First-principles data

formula	symmetry	case	theory	remark	result	observed
ordered Mg$_{0.5}$Zn$_{0.5}$S$_{0.75}$Te$_{0.25}$	Amm2	at 1 GPa	r2SCAN	-	lowest optical phonon at the zone centre (negative if imaginary) 51.70 cm⁻¹	-
CuMgBa$_{2}$	R3m	-	MACE-MPA-0 (machine-learned potential)	-	lowest optical phonon at the zone centre (negative if imaginary) 50.32 cm⁻¹	-
anti-CdI2-type ditantalum carbide	-	[11-20]–[1-100] shear strain: +3.6%	r2SCAN	-	lowest optical phonon at the zone centre (negative if imaginary) 114.7 cm⁻¹	-
ZnRh$_{3}$Ca$_{2}$	R-3m	-	HSE06	-	lowest optical phonon at the zone centre (negative if imaginary) 83.21 cm⁻¹	-
SnIr$_{3}$Ti$_{3}$Li$_{3}$Si$_{2}$	Imm2	(100) biaxial strain, ε$_{∥}$ = +2.25%, ε$_{⊥}$ = 0	PBEsol	-	lowest optical phonon at the zone centre (negative if imaginary) 93.81 cm⁻¹	-
HfPb$_{2}$GeN$_{4}$	Cm	lattice parameters set to Sn$_{2}$HfGeN$_{4}$ values	PBEsol	-	lowest optical phonon at the zone centre (negative if imaginary) 60.81 cm⁻¹	-
AlBAs$_{2}$	P-4m2	-	PBEsol	-	lowest optical phonon at the zone centre (negative if imaginary) 70.55 cm⁻¹	-
Bi$_{3}$AlGa$_{2}$	Pmm2	-	r2SCAN	metallic, and in good metals electrons carry most of the heat; the lattice part leaves out scattering by electrons, so may be too high	lowest optical phonon at the zone centre (negative if imaginary) 31.25 cm⁻¹; mean lattice thermal conductivity at 300 K 17.91 W/(m K); mean lattice thermal conductivity at 300 K with a single isotope of each element 17.99 W/(m K)	-
SnHf$_{2}$	Cmmm	(100) biaxial strain, ε = +2%	r2SCAN	-	lowest optical phonon at the zone centre (negative if imaginary) 81.37 cm⁻¹	-
VWSiN	Pmm2	-	PET-MAD-S 1.6 (machine-learned potential)	-	lowest optical phonon at the zone centre (negative if imaginary) 196.7 cm⁻¹	-
Si$_{5}$C	P3m1	lattice parameters set to Ge$_{5}$C values	HSE06	-	lowest optical phonon at the zone centre (negative if imaginary) 122.0 cm⁻¹	-
CuCo$_{3}$Ca$_{2}$	R-3m	lattice parameters set to Ca$_{2}$Co$_{3}$Au values	MACE-MPA-0 (machine-learned potential)	-	lowest optical phonon at the zone centre (negative if imaginary) 55.29 cm⁻¹	-
NiHfSi$_{2}$	P4/nmm	-	PET-OMat-S (machine-learned potential)	-	lowest optical phonon at the zone centre (negative if imaginary) 104.4 cm⁻¹	-
ordered In$_{0.6}$Ga$_{0.4}$As$_{0.2}$P$_{0.8}$	R3m	-	r2SCAN	-	lowest optical phonon at the zone centre (negative if imaginary) 39.69 cm⁻¹; mean lattice thermal conductivity at 300 K 21.64 W/(m K); lattice thermal conductivity across the c axis at 300 K 24.23 W/(m K); mean lattice thermal conductivity at 300 K with a single isotope of each element 21.89 W/(m K)	-
SnPb$_{3}$SSe$_{3}$	Cm	-	PBEsol	-	lowest optical phonon at the zone centre (negative if imaginary) 39.79 cm⁻¹	-
rhombohedral tetraaluminium tricarbide	-	[0001]–[11-20] shear strain: +5.4%	PBEsol0	-	lowest optical phonon at the zone centre (negative if imaginary) 168.9 cm⁻¹	-
YTeF	P6$_{3}$mc	-	PBEsol	-	lowest optical phonon at the zone centre (negative if imaginary) 28.88 cm⁻¹; mean electronic relative permittivity 7.037; long-wavelength refractive index (mean over directions) 2.653	-
CaZnGe	P63mc	at 0.5 GPa	LDA	-	lowest optical phonon at the zone centre (negative if imaginary) 89.51 cm⁻¹	-
AlMn$_{2}$Mo	P4/mmm	-	PBEsol	-	lowest optical phonon at the zone centre (negative if imaginary) 133.6 cm⁻¹	-
CaSnTe2	P4/mmm	-	LDA	-	lowest optical phonon at the zone centre (negative if imaginary) 26.83 cm⁻¹	-
ordered InAs$_{0.8}$Sb$_{0.2}$	I-4	[001]–[110] shear strain: +3.6%	PET-OMat-S (machine-learned potential)	-	lowest optical phonon at the zone centre (negative if imaginary) 52.69 cm⁻¹	-
NiAs-type baria	-	(10-10) biaxial strain, ε = +1%	PBEsol	-	lowest optical phonon at the zone centre (negative if imaginary) 79.01 cm⁻¹; mean lattice thermal conductivity at 300 K 3.585 W/(m K); lattice thermal conductivity across the c axis at 300 K 3.364 W/(m K); lattice thermal conductivity along the c axis at 300 K 4.026 W/(m K); mean lattice thermal conductivity at 300 K with a single isotope of each element 3.591 W/(m K)	unstrained BaO (Fm-3m): thermal conductivity = 3 W/(m K) (300 K, experimental value quoted from Landolt-Börnstein)
SrNa$_{4}$P$_{2}$	R-3m	-	PBEsol	-	lowest optical phonon at the zone centre (negative if imaginary) 82.41 cm⁻¹	-
ordered PbS$_{0.25}$Se$_{0.75}$	Pmmm	-	PET-MAD-S 1.6 (machine-learned potential)	-	lowest optical phonon at the zone centre (negative if imaginary) -45.81 cm⁻¹	-
Mo$_{3}$SSe$_{4}$Te	Cm	(100) biaxial strain, ε = -1.2%	rVV10	-	lowest optical phonon at the zone centre (negative if imaginary) 81.14 cm⁻¹	-
RbK2Cu3Sb2	R-3m	-	PET-MAD-S 1.6 (machine-learned potential)	-	lowest optical phonon at the zone centre (negative if imaginary) -48.54 cm⁻¹	-
WC-type ruthenium monoboride	-	(10-10) biaxial strain, ε = +2%	PBEsol	-	lowest optical phonon at the zone centre (negative if imaginary) 517.2 cm⁻¹	-
AgAuCs$_{4}$As$_{2}$	C2/m	-	PET-MAD-S 1.6 (machine-learned potential)	-	lowest optical phonon at the zone centre (negative if imaginary) 39.52 cm⁻¹	-
InCuSe2	R-3m	-	PET-MAD-S 1.6 (machine-learned potential)	-	lowest optical phonon at the zone centre (negative if imaginary) 62.29 cm⁻¹	-
AuV	Pmma	-	r2SCAN	-	lowest optical phonon at the zone centre (negative if imaginary) 76.13 cm⁻¹	-
Br (elemental bromine)	R-3m	-	HSE06+D3	-	lowest optical phonon at the zone centre (negative if imaginary) 14.82 cm⁻¹	-
NiO$_{2}$F	C222$_{1}$	-	r2SCAN	-	lowest optical phonon at the zone centre (negative if imaginary) 146.9 cm⁻¹	-